PET-MAD-S 1.6 (machine-learned potential) gives 21R-SiC in R3m (at 2 GPa) a mean atomic volume of 10 Å3/atom. Experiment gives SiC (P3m1) at ambient pressure a volume of 10.34 Å³/atom (diffraction).

r2SCAN meta-GGA predicts that MgNi2Al in P63/mmc has a mean atomic volume of 14 Å3/atom.

r2SCAN meta-GGA gives Ti7Mo6 in R-3m a mean atomic volume of 17 Å3/atom.

r2SCAN+rVV10 predicts that CuAlTe2 in Pm has a mean atomic volume of 26 Å3/atom.

LAK gives BaAl2Ti2O8 in P-3 a mean atomic volume of 17 Å3/atom.

r2SCAN meta-GGA gives MoPt2Au2 in P-3m1 (+1% uniaxial strain along [1-100]) a mean atomic volume of 16 Å3/atom.

r2SCAN meta-GGA predicts that Ag2CuSiS2Se2 in C2 has a mean atomic volume of 22 Å3/atom.

r2SCAN+rVV10 predicts that NbI5 in P21/c has a mean atomic volume of 38 Å3/atom. Experimentally, NbI5 (P-1) has a volume of 37.95 Å³/atom (diffraction).